{"formula": "MnSc2S4", "sg": "Fd-3m", "case": "at 600 K", "xc": "r²SCAN", "cubic anharmonicity of the forces at classical thermal amplitudes as a percentage of the harmonic term": 27, "percentage contribution of four-phonon processes to the scattering of heat-carrying phonons": 11, "percentage contribution of tunneling to thermal conductivity": 9}
{"formula": "ordered Hg₀.₂₅Zn₀.₇₅Se₀.₇₅Te₀.₂₅", "sg": "P3m1, no. 156", "xc": "PET-OMat-S (machine-learned potential)", "bulk modulus K [GPa]": 47}
{"formula": "C16H14O6Zn", "sg": "P21", "xc": "r²SCAN+rVV10", "B/G ratio": 2.03, "longitudinal speed of sound [km s⁻¹]": 4.22, "speed of sound (transverse waves) [km s⁻¹]": 2.30, "mean sound velocity v_m [km s⁻¹]": 2.57, "θ_Debye [K]": 368, "κ_L,min [W m⁻¹ K⁻¹]": 1.1}
{"formula": "amorphous Ge28Te72", "xc": "HSE", "remark": "a learned potential made the glass", "calculated bandgap without tail states [eV]": 1.271}
{"formula": "ordered Ga₀.₂Al₀.₈Sb", "sg": "Cmc2₁, no. 36", "xc": "r²SCAN+rVV10", "calculated minimum direct band gap [eV]": 1.20, "experiment": "Ga0.2Al0.8Sb (alloy, F-43m): band gap 1.49 eV (300 K, cast ingot, p-type 8.6e17 to 2.8e18 cm-3, optical)"}
{"formula": "Li₂RaP₂", "sg": "I4/mmm, no. 139", "xc": "r²SCAN", "E_above_hull [meV/atom]": 0.0, "energy of cohesion [eV/atom]": 3.19, "theoretical density [g/cm3]": 4.79, "SOC-corrected formation energy [eV/atom]": -0.912}
{"formula": "La₄GeCBi", "sg": "Cmcm, no. 63", "xc": "r²SCAN", "DOS(E_F) [per eV per atom]": 0.48}
{"formula": "RuW3O8", "sg": "Immm", "xc": "LDA", "density of electronic states g(E) within roughly 0.4 eV on either side of the Fermi level [states/eV per atom]": 0.404}
{"formula": "TaAs", "sg": "P-6m2", "xc": "r²SCAN", "elastic modulus c11 [GPa]": 262, "elastic modulus c12 [GPa]": 107, "elastic modulus c13 [GPa]": 148, "elastic modulus c33 [GPa]": 380, "elastic modulus c44 [GPa]": 186}
{"formula": "LiFeP₂O₇", "sg": "P2₁, no. 4", "xc": "HSE", "max. abs. magnetic moment per Fe atom (within atomic spheres) [Bohr magnetons]": 4.09, "experiment": "ordered moment 4.6 μB (for Fe, at 1.5 K)"}
{"formula": "BaSr₂GaO₄F", "sg": "I4/mcm, no. 140", "case": "nitrogen atom occupying an oxygen lattice site, in the growth that favours it most", "xc": "r²SCAN with HSE06 band edges", "ΔH_f (E_F = E_VBM + E_g/2) [eV]": 1.71}
{"formula": "NbVCu₈", "sg": "Cmmm, no. 65", "xc": "GGA-PBEsol", "calculated E_g [eV]": 0.00}